Calculated properties

antifluorite Rb2Se (Fm-3m) (+2.4% biaxial strain in the (001) plane) was studied in r2SCAN, where its volume equals 44.8 Å³ per atom. In the lab, unstrained Rb2Se (Fm-3m) shows a volume of 42.97 Å³/atom (diffraction).